First-principles data

CaRuAl4 (Pmma) was studied in r2SCAN meta-GGA (remark: metallic, and in good metals electrons carry most of the heat), where its bulk over shear modulus equals 1.62, its longitudinal sound speed equals 6.25 km/s, its transverse sound speed equals 3.64 km/s, its mean sound speed equals 4.04 km/s, its Debye temperature equals 453 K and its minimum lattice thermal conductivity equals 1.1 W/(m K).

Within r2SCAN+U, LaCoF₅ (C2/c) is found to have a bulk over shear modulus of 3.28, a longitudinal sound speed of 5.19 km/s, a transverse sound speed of 2.42 km/s, a mean sound speed of 2.72 km/s, a Debye temperature of 319 K and a minimum lattice thermal conductivity of 0.86 W/(m K).

Within r2SCAN meta-GGA, Zr₁₀Al₆O (P-31m) (remark: metallic, and in good metals electrons carry most of the heat) is found to have a bulk over shear modulus of 2.19, a longitudinal sound speed of 5.60 km/s, a transverse sound speed of 2.98 km/s, a mean sound speed of 3.33 km/s, a Debye temperature of 369 K and a minimum lattice thermal conductivity of 0.89 W/(m K).

Zr₅C₄O (Immm) was studied in r2SCAN meta-GGA (remark: metallic, and in good metals electrons carry most of the heat), where its bulk over shear modulus equals 1.35, its longitudinal sound speed equals 8.17 km/s, its transverse sound speed equals 4.98 km/s, its mean sound speed equals 5.50 km/s, its Debye temperature equals 698 K and its minimum lattice thermal conductivity equals 1.8 W/(m K).

Ca3Zr2TaN6 (C2/m) was studied in r2SCAN meta-GGA (remark: metallic, and in good metals electrons carry most of the heat), where its bulk over shear modulus equals 1.32, its longitudinal sound speed equals 7.84 km/s, its transverse sound speed equals 4.81 km/s, its mean sound speed equals 5.31 km/s, its Debye temperature equals 676 K and its minimum lattice thermal conductivity equals 1.8 W/(m K).

Within r2SCAN meta-GGA, CaRh₂Sn₂ (P4/nmm) (remark: metallic, and in good metals electrons carry most of the heat) is found to have a bulk over shear modulus of 4.25, a longitudinal sound speed of 4.30 km/s, a transverse sound speed of 1.82 km/s, a mean sound speed of 2.06 km/s, a Debye temperature of 221 K and a minimum lattice thermal conductivity of 0.57 W/(m K).

Within r2SCAN meta-GGA, PrCu₂In (Fm-3m) (remark: metallic, and in good metals electrons carry most of the heat) is found to have a bulk over shear modulus of 2.76, a longitudinal sound speed of 3.92 km/s, a transverse sound speed of 1.94 km/s, a mean sound speed of 2.18 km/s, a Debye temperature of 241 K and a minimum lattice thermal conductivity of 0.60 W/(m K).

SrNiF₄ (Cmc2₁) was studied in r2SCAN+U, where its bulk over shear modulus equals 2.49, its longitudinal sound speed equals 5.07 km/s, its transverse sound speed equals 2.59 km/s, its mean sound speed equals 2.90 km/s, its Debye temperature equals 364 K and its minimum lattice thermal conductivity equals 1.0 W/(m K).

Sr₅In₂P₆ (Pbam) was studied in r2SCAN+rVV10, where its bulk over shear modulus equals 1.46, its longitudinal sound speed equals 4.95 km/s, its transverse sound speed equals 2.96 km/s, its mean sound speed equals 3.28 km/s, its Debye temperature equals 329 K and its minimum lattice thermal conductivity equals 0.69 W/(m K).

CdBeSe2 (Pmc21) was studied in r2SCAN meta-GGA, where its bulk over shear modulus equals 2.28, its longitudinal sound speed equals 4.37 km/s, its transverse sound speed equals 2.30 km/s, its mean sound speed equals 2.57 km/s, its Debye temperature equals 272 K and its minimum lattice thermal conductivity equals 0.63 W/(m K).

Within r2SCAN+rVV10, Rb₂NaPuBr₆ (P2₁/c) is found to have a bulk over shear modulus of 2.65, a longitudinal sound speed of 2.51 km/s, a transverse sound speed of 1.26 km/s, a mean sound speed of 1.41 km/s, a Debye temperature of 129 K and a minimum lattice thermal conductivity of 0.26 W/(m K).

Within r2SCAN meta-GGA, ordered LaIn₀.₈Ga₀.₂ (P4/mmm) (remark: metallic, and in good metals electrons carry most of the heat) is found to have a bulk over shear modulus of 2.34, a longitudinal sound speed of 3.49 km/s, a transverse sound speed of 1.82 km/s, a mean sound speed of 2.04 km/s, a Debye temperature of 195 K and a minimum lattice thermal conductivity of 0.41 W/(m K).

CaMoSiO5 (C2/c) was studied in r2SCAN+U, where its bulk over shear modulus equals 2.32, its longitudinal sound speed equals 6.92 km/s, its transverse sound speed equals 3.62 km/s, its mean sound speed equals 4.05 km/s, its Debye temperature equals 524 K and its minimum lattice thermal conductivity equals 1.5 W/(m K).

Ni₂Rh₂IrPt₂ (C2/m) was studied in r2SCAN meta-GGA (remark: metallic, and in good metals electrons carry most of the heat), where its bulk over shear modulus equals 2.29, its longitudinal sound speed equals 4.95 km/s, its transverse sound speed equals 2.60 km/s, its mean sound speed equals 2.91 km/s, its Debye temperature equals 364 K and its minimum lattice thermal conductivity equals 0.99 W/(m K).

Sr2VO3(PO4) (Cm) was studied in r2SCAN meta-GGA, where its bulk over shear modulus equals 3.16, its longitudinal sound speed equals 5.31 km/s, its transverse sound speed equals 2.51 km/s, its mean sound speed equals 2.82 km/s, its Debye temperature equals 336 K and its minimum lattice thermal conductivity equals 0.92 W/(m K).

Sr₃Co₄Si₄ (I-43m) was studied in r2SCAN meta-GGA (remark: metallic, and in good metals electrons carry most of the heat), where its bulk over shear modulus equals 1.35, its longitudinal sound speed equals 5.26 km/s, its transverse sound speed equals 3.21 km/s, its mean sound speed equals 3.55 km/s, its Debye temperature equals 404 K and its minimum lattice thermal conductivity equals 0.95 W/(m K).

Within r2SCAN meta-GGA, Ba3SrMg2 (P4mm) (remark: metallic, and in good metals electrons carry most of the heat) is found to have a bulk over shear modulus of 1.35, a longitudinal sound speed of 2.91 km/s, a transverse sound speed of 1.77 km/s, a mean sound speed of 1.96 km/s, a Debye temperature of 159 K and a minimum lattice thermal conductivity of 0.27 W/(m K).

HfAuSi (C2/m) was studied in r2SCAN meta-GGA (remark: metallic, and in good metals electrons carry most of the heat), where its bulk over shear modulus equals 2.66, its longitudinal sound speed equals 4.33 km/s, its transverse sound speed equals 2.17 km/s, its mean sound speed equals 2.43 km/s, its Debye temperature equals 282 K and its minimum lattice thermal conductivity equals 0.73 W/(m K).

Within r2SCAN meta-GGA, CuAg₈ (I4/mmm) (remark: metallic, and in good metals electrons carry most of the heat) is found to have a bulk over shear modulus of 3.47, a longitudinal sound speed of 3.81 km/s, a transverse sound speed of 1.74 km/s, a mean sound speed of 1.96 km/s, a Debye temperature of 228 K and a minimum lattice thermal conductivity of 0.62 W/(m K).

zircon-type CeSiO₄ was studied in r2SCAN meta-GGA, where its bulk over shear modulus equals 2.71, its longitudinal sound speed equals 7.03 km/s, its transverse sound speed equals 3.49 km/s, its mean sound speed equals 3.92 km/s, its Debye temperature equals 500 K and its minimum lattice thermal conductivity equals 1.4 W/(m K).

Ba₅Pt₂Sn (I4/mcm) was studied in r2SCAN meta-GGA (remark: metallic, and in good metals electrons carry most of the heat), where its bulk over shear modulus equals 2.66, its longitudinal sound speed equals 2.52 km/s, its transverse sound speed equals 1.26 km/s, its mean sound speed equals 1.41 km/s, its Debye temperature equals 126 K and its minimum lattice thermal conductivity equals 0.25 W/(m K).

Within r2SCAN meta-GGA, Si (P2₁/m) is found to have a bulk over shear modulus of 1.46, a longitudinal sound speed of 8.83 km/s, a transverse sound speed of 5.28 km/s, a mean sound speed of 5.84 km/s, a Debye temperature of 633 K and a minimum lattice thermal conductivity of 1.4 W/(m K). In the lab, Si (Fd-3m) shows a longitudinal speed of sound of 9 km/s (anisotropic) and a transverse speed of sound of 5.84 km/s (approximate, anisotropic). In the lab, Si (diamond, Fd-3m) shows a Debye temperature of 640 K (300 K).

Within r2SCAN+rVV10, EuAgSb (P6₃/mmc) (remark: metallic, and in good metals electrons carry most of the heat) is found to have a bulk over shear modulus of 1.59, a longitudinal sound speed of 3.46 km/s, a transverse sound speed of 2.02 km/s, a mean sound speed of 2.24 km/s, a Debye temperature of 224 K and a minimum lattice thermal conductivity of 0.47 W/(m K). Experimentally, EuAgSb (P63/mmc) has a longitudinal speed of sound of 3.43 km/s (hexagonal, Ag site fully occupied, ceramic, ultrasonic pulse receiver), a transverse speed of sound of 2 km/s (hexagonal, Ag site fully occupied, ceramic, ultrasonic pulse receiver) and a Debye temperature of 218 K (hexagonal, Ag site fully occupied, ceramic, from elastic constants, ultrasonic sound velocities).

Within r2SCAN meta-GGA, K4Bi2O5 (P-1) is found to have a bulk over shear modulus of 1.86, a longitudinal sound speed of 3.35 km/s, a transverse sound speed of 1.87 km/s, a mean sound speed of 2.08 km/s, a Debye temperature of 226 K and a minimum lattice thermal conductivity of 0.52 W/(m K).

Within r2SCAN+rVV10, Ag₂MgSnTe₄ (I-4) is found to have a bulk over shear modulus of 3.40, a longitudinal sound speed of 3.29 km/s, a transverse sound speed of 1.51 km/s, a mean sound speed of 1.71 km/s, a Debye temperature of 158 K and a minimum lattice thermal conductivity of 0.34 W/(m K).

LaMgSb2 (P4/nmm) was studied in r2SCAN+rVV10 (remark: metallic, and in good metals electrons carry most of the heat), where its bulk over shear modulus equals 1.70, its longitudinal sound speed equals 4.01 km/s, its transverse sound speed equals 2.30 km/s, its mean sound speed equals 2.56 km/s, its Debye temperature equals 251 K and its minimum lattice thermal conductivity equals 0.52 W/(m K).

Within r2SCAN meta-GGA, Zr₃O₃N₂ (Cm) is found to have a bulk over shear modulus of 2.52, a longitudinal sound speed of 7.53 km/s, a transverse sound speed of 3.83 km/s, a mean sound speed of 4.29 km/s, a Debye temperature of 527 K and a minimum lattice thermal conductivity of 1.4 W/(m K).

Within r2SCAN meta-GGA, Mo2Co5Ir (Amm2) (remark: metallic, and in good metals electrons carry most of the heat) is found to have a bulk over shear modulus of 1.87, a longitudinal sound speed of 5.92 km/s, a transverse sound speed of 3.31 km/s, a mean sound speed of 3.69 km/s, a Debye temperature of 478 K and a minimum lattice thermal conductivity of 1.3 W/(m K).

Li₂BeH₄ (P2₁/c) was studied in r2SCAN meta-GGA, where its bulk over shear modulus equals 1.60, its longitudinal sound speed equals 8.37 km/s, its transverse sound speed equals 4.89 km/s, its mean sound speed equals 5.42 km/s, its Debye temperature equals 795 K and its minimum lattice thermal conductivity equals 2.4 W/(m K).

Within r2SCAN meta-GGA, Ag₂ZnGa₃ (C2/m) (remark: metallic, and in good metals electrons carry most of the heat) is found to have a bulk over shear modulus of 5.14, a longitudinal sound speed of 3.55 km/s, a transverse sound speed of 1.40 km/s, a mean sound speed of 1.58 km/s, a Debye temperature of 184 K and a minimum lattice thermal conductivity of 0.54 W/(m K).

Within r2SCAN meta-GGA, SrPdAuAl₂ (P4/nmm) (remark: metallic, and in good metals electrons carry most of the heat) is found to have a bulk over shear modulus of 2.93, a longitudinal sound speed of 4.12 km/s, a transverse sound speed of 2.00 km/s, a mean sound speed of 2.24 km/s, a Debye temperature of 244 K and a minimum lattice thermal conductivity of 0.60 W/(m K).

Within r2SCAN+rVV10, ZrOTe (P4/nmm) is found to have a bulk over shear modulus of 1.49, a longitudinal sound speed of 4.03 km/s, a transverse sound speed of 2.40 km/s, a mean sound speed of 2.65 km/s, a Debye temperature of 292 K and a minimum lattice thermal conductivity of 0.67 W/(m K).